At the PBEsol, quasi-harmonic to first order level, Zr2TaCN2 (R3m) shows a mean linear thermal expansion at 300 K by PBEsol of 5.4 10⁻⁶/K, a mean linear thermal expansion from 300 to 1000 K by PBEsol of 6.5 10⁻⁶/K and a mean Grüneisen parameter at 300 K by PBEsol of 1.62. At the vdW-DF-cx level, ZrNCl (R-3m, #166) shows a magnetic moment of 0.00 μB/atom. At the GGA-PBE level, MgAu2Sn (Fm-3m, #225) shows a density of 11.11 g/cm³, an energy above competing phases of 77 meV/atom, a cohesive energy of 3.01 eV/atom and a states at Fermi level of 0.31 per eV per atom. At the PBEsol+DMFT at 600 K with J = 0.66 eV and a fixed double counting, paramagnetic level, NbMnSi (P-62m, #189) (j: 0.66, double counting: fixed, kelvin: 600) shows a paramagnet's gap by DMFT of 0.0 eV, a mass enhancement by DMFT of 2.2, an electronic heat capacity coefficient γ by DMFT, per formula unit of 20.6 mJ/(mol K²), a paramagnet's largest lasting local moment along one axis by DMFT of 1.1 μB and a largest instantaneous local moment along one axis by DMFT of 2.20 μB. At the PBEsol+D3 level, GeSSe (P3m1, #156) shows a bulk modulus of 41 GPa. According to GGA-PBE, the (11-20) surface of Ga5P2As3 (R3m, #160) (thickness t = 3.9 Å) (remark: doubtful: it includes the strain energy of another functional's geometry) has a surface energy of 0.47 J/m2. At the r²SCAN level, RhNb3S6 (P6322, #182) shows a shear modulus of 74 GPa and a Young's modulus of 179 GPa. At the GGA-PBEsol level, IrRhAl2 (P4/mmm, #123) shows a density of 10.94 g/cm³, a mean distance to the nearest neighbour of 2.582 Å, a lattice constant a of 4.221 Å, a lattice constant c of 2.975 Å and a mean distance from the Ir site to its 8 nearest neighbours of 2.582 Å. At the GGA-PBEsol level, InB2P2As (P3m1) shows a lowest optical phonon at the zone centre (negative if imaginary) of 57.70 cm⁻¹. At the r²SCAN level, Sc3Ir3SnP2 (P-6, #174) shows a volume of 16.3 Å³/atom. According to r²SCAN, CsKTeI4 (Pmmm) has a formation energy of -1.05 eV/atom. According to phonons at Γ and the response to a field (r²SCAN+D4), YHI2 (P63/mmc, #194) has a static permittivity, as AMSET was given it of 7.7 and a polar phonon's effective energy of 33 meV. Experiment gives MgGeN2 (Pna21) a band gap of 4.28 eV (film, optical transmittance). According to GW (G0W0@PBE), MgGeN2 (R-3m, #166) (+3% biaxial strain parallel to (0001)) has a calculated smallest direct gap of 3.215 eV. According to r²SCAN, BaSi2 (P6/mmm, #191) has a least plasma energy over polarisations of 2.93 eV, a share of sunlight that a flat surface absorbs of 43 %, a plasmonic quality −ε1/ε2 at 555 nm of 0.00, a reflectance at 555 nm of 37 %, a transmittance of daylight through a film 10 nm thick of 63 % and a contrast of the reflectance between polarisations at 555 nm of 16 points. At the PET-OMat level, YCoC (P42/mmc, #131) shows a rise of pressure for each kelvin at fixed volume and 300 K by a learned potential of 3.34 MPa/K. At the optB86b-vdW level, LaRu2P2 (I4/mmm, #139) shows a density of 7.67 g/cm³, an energy above competing phases of -77 meV/atom and a states at Fermi level of 0.52 per eV per atom.